Within r2SCAN+rVV10, C$_9$H$_{16}$B$_9$CoP$_2$ (space group P-1) is found to have a B/G ratio of 1.87, a longitudinal wave velocity of 3.48 km/s, a transverse sound velocity of 1.95 km/s, an average sound velocity of 2.17 km/s, a Θ$_D$ of 303 K and an amorphous limit of the lattice thermal conductivity of 0.90 W/m-K.
Cr$_4$Sc$_2$Si$_5$ (space group Ibam) was studied in r²SCAN (remark: metallic, and in good metals electrons carry most of the heat), where its B/G ratio equals 0.96, its longitudinal wave velocity equals 7.29 km/s, its transverse sound velocity equals 4.81 km/s, its average sound velocity equals 5.27 km/s, its Θ$_D$ equals 655 K and its amorphous limit of the lattice thermal conductivity equals 1.6 W/m-K.
Pd$_3$SnSr$_4$ (space group Pmm2) was studied in r²SCAN (remark: metallic, and in good metals electrons carry most of the heat), where its B/G ratio equals 2.54, its longitudinal wave velocity equals 3.19 km/s, its transverse sound velocity equals 1.62 km/s, its average sound velocity equals 1.81 km/s, its Θ$_D$ equals 175 K and its amorphous limit of the lattice thermal conductivity equals 0.37 W/m-K.
La$_2$NiSn$_6$ (space group Amm2) was studied in r²SCAN (remark: metallic, and in good metals electrons carry most of the heat), where its B/G ratio equals 1.55, its longitudinal wave velocity equals 4.10 km/s, its transverse sound velocity equals 2.41 km/s, its average sound velocity equals 2.67 km/s, its Θ$_D$ equals 266 K and its amorphous limit of the lattice thermal conductivity equals 0.56 W/m-K.
Within r2SCAN+rVV10, S$_3$SbV (space group Pnma) is found to have a B/G ratio of 1.44, a longitudinal wave velocity of 4.32 km/s, a transverse sound velocity of 2.60 km/s, an average sound velocity of 2.87 km/s, a Θ$_D$ of 312 K and an amorphous limit of the lattice thermal conductivity of 0.71 W/m-K.
CoIn$_5$Pr (space group P4/mmm) was studied in r²SCAN (remark: metallic, and in good metals electrons carry most of the heat), where its B/G ratio equals 1.67, its longitudinal wave velocity equals 3.91 km/s, its transverse sound velocity equals 2.26 km/s, its average sound velocity equals 2.50 km/s, its Θ$_D$ equals 262 K and its amorphous limit of the lattice thermal conductivity equals 0.58 W/m-K.
Ba$_2$Ca (space group R-3m) was studied in r²SCAN (remark: metallic, and in good metals electrons carry most of the heat), where its B/G ratio equals 2.73, its longitudinal wave velocity equals 2.21 km/s, its transverse sound velocity equals 1.10 km/s, its average sound velocity equals 1.23 km/s, its Θ$_D$ equals 94 K and its amorphous limit of the lattice thermal conductivity equals 0.16 W/m-K.
P$_2$Sn$_2$Sr (space group P-3m1) was studied in r2SCAN+rVV10, where its B/G ratio equals 1.51, its longitudinal wave velocity equals 3.74 km/s, its transverse sound velocity equals 2.21 km/s, its average sound velocity equals 2.45 km/s, its Θ$_D$ equals 243 K and its amorphous limit of the lattice thermal conductivity equals 0.50 W/m-K.
C$_{13}$H$_{21}$ClO$_4$ (space group P-1) was studied in r2SCAN+rVV10, where its B/G ratio equals 2.45, its longitudinal wave velocity equals 3.57 km/s, its transverse sound velocity equals 1.83 km/s, its average sound velocity equals 2.05 km/s, its Θ$_D$ equals 300 K and its amorphous limit of the lattice thermal conductivity equals 0.97 W/m-K.
Within r²SCAN, BaSrCuO3 (space group C2/m) is found to have a B/G ratio of 1.98, a longitudinal wave velocity of 5.28 km/s, a transverse sound velocity of 2.90 km/s, an average sound velocity of 3.23 km/s, a Θ$_D$ of 384 K and an amorphous limit of the lattice thermal conductivity of 0.98 W/m-K.
Within r²SCAN, BNa$_3$P$_2$ (space group P2$_1$/c) is found to have a B/G ratio of 2.52, a longitudinal wave velocity of 4.82 km/s, a transverse sound velocity of 2.46 km/s, an average sound velocity of 2.75 km/s, a Θ$_D$ of 289 K and an amorphous limit of the lattice thermal conductivity of 0.67 W/m-K.
Within r2SCAN+rVV10, Cl$_2$HgO$_2$Pb$_2$ (space group C2/m) is found to have a B/G ratio of 2.73, a longitudinal wave velocity of 2.77 km/s, a transverse sound velocity of 1.37 km/s, an average sound velocity of 1.54 km/s, a Θ$_D$ of 165 K and an amorphous limit of the lattice thermal conductivity of 0.40 W/m-K.
Within r²SCAN, Ga$_2$Ir$_2$LaY (space group P-3m1) (remark: metallic, and in good metals electrons carry most of the heat) is found to have a B/G ratio of 4.52, a longitudinal wave velocity of 3.78 km/s, a transverse sound velocity of 1.56 km/s, an average sound velocity of 1.77 km/s, a Θ$_D$ of 191 K and an amorphous limit of the lattice thermal conductivity of 0.51 W/m-K.
Sc2Cu7 (space group R-3m) was studied in r²SCAN (remark: metallic, and in good metals electrons carry most of the heat), where its B/G ratio equals 2.59, its longitudinal wave velocity equals 5.25 km/s, its transverse sound velocity equals 2.65 km/s, its average sound velocity equals 2.97 km/s, its Θ$_D$ equals 367 K and its amorphous limit of the lattice thermal conductivity equals 1.0 W/m-K.
CaPd4Ag (space group F-43m) was studied in r²SCAN (remark: metallic, and in good metals electrons carry most of the heat), where its B/G ratio equals 2.59, its longitudinal wave velocity equals 4.50 km/s, its transverse sound velocity equals 2.27 km/s, its average sound velocity equals 2.55 km/s, its Θ$_D$ equals 292 K and its amorphous limit of the lattice thermal conductivity equals 0.74 W/m-K.
Within r2SCAN+rVV10, KCu2TaSe4 (space group Ama2) is found to have a B/G ratio of 2.21, a longitudinal wave velocity of 2.83 km/s, a transverse sound velocity of 1.50 km/s, an average sound velocity of 1.68 km/s, a Θ$_D$ of 170 K and an amorphous limit of the lattice thermal conductivity of 0.38 W/m-K.
Y3Mg3PdCuAg (space group P-6) was studied in r²SCAN (remark: metallic, and in good metals electrons carry most of the heat), where its B/G ratio equals 3.03, its longitudinal wave velocity equals 4.29 km/s, its transverse sound velocity equals 2.05 km/s, its average sound velocity equals 2.31 km/s, its Θ$_D$ equals 245 K and its amorphous limit of the lattice thermal conductivity equals 0.59 W/m-K.
Within r²SCAN, MgZnSeS (space group P3m1) is found to have a B/G ratio of 2.57, a longitudinal wave velocity of 5.01 km/s, a transverse sound velocity of 2.54 km/s, an average sound velocity of 2.84 km/s, a Θ$_D$ of 299 K and an amorphous limit of the lattice thermal conductivity of 0.70 W/m-K.
rock-salt aluminum nitride was studied in r²SCAN, where its B/G ratio equals 1.15, its longitudinal wave velocity equals 12.0 km/s, its transverse sound velocity equals 7.61 km/s, its average sound velocity equals 8.37 km/s, its Θ$_D$ equals 1235 K and its amorphous limit of the lattice thermal conductivity equals 3.7 W/m-K. As measured, AlN (P63mc) has a longitudinal speed of sound of 10400 m/s (single crystal, thickness extensional mode), a transverse speed of sound of 6360 m/s, or 6.36 km/s, a mean speed of sound of 7.092 km/s (single crystal, average of measured single-crystal elastic constants) and a Debye temperature of 988 K (300 K).
AuMg$_8$Zn$_2$ (space group Immm) was studied in r²SCAN (remark: metallic, and in good metals electrons carry most of the heat), where its B/G ratio equals 1.96, its longitudinal wave velocity equals 4.69 km/s, its transverse sound velocity equals 2.58 km/s, its average sound velocity equals 2.88 km/s, its Θ$_D$ equals 318 K and its amorphous limit of the lattice thermal conductivity equals 0.76 W/m-K.
Within r2SCAN+rVV10, C$_9$H$_8$CuN$_4$O$_3$ (space group P-1) is found to have a B/G ratio of 2.07, a longitudinal wave velocity of 3.81 km/s, a transverse sound velocity of 2.06 km/s, an average sound velocity of 2.30 km/s, a Θ$_D$ of 314 K and an amorphous limit of the lattice thermal conductivity of 0.92 W/m-K.
Within r²SCAN, Pd$_3$S$_4$Sm (space group Pm-3n) (remark: metallic, and in good metals electrons carry most of the heat) is found to have a B/G ratio of 3.55, a longitudinal wave velocity of 4.89 km/s, a transverse sound velocity of 2.21 km/s, an average sound velocity of 2.50 km/s, a Θ$_D$ of 279 K and an amorphous limit of the lattice thermal conductivity of 0.73 W/m-K.
Y3MgAgAu2Al2 (space group Amm2) was studied in r²SCAN (remark: metallic, and in good metals electrons carry most of the heat), where its B/G ratio equals 2.35, its longitudinal wave velocity equals 4.33 km/s, its transverse sound velocity equals 2.26 km/s, its average sound velocity equals 2.53 km/s, its Θ$_D$ equals 270 K and its amorphous limit of the lattice thermal conductivity equals 0.64 W/m-K.
chalcocyanite (copper(II) sulfate) was studied in r²SCAN, where its B/G ratio equals 1.94, its longitudinal wave velocity equals 5.53 km/s, its transverse sound velocity equals 3.05 km/s, its average sound velocity equals 3.40 km/s, its Θ$_D$ equals 451 K and its amorphous limit of the lattice thermal conductivity equals 1.3 W/m-K.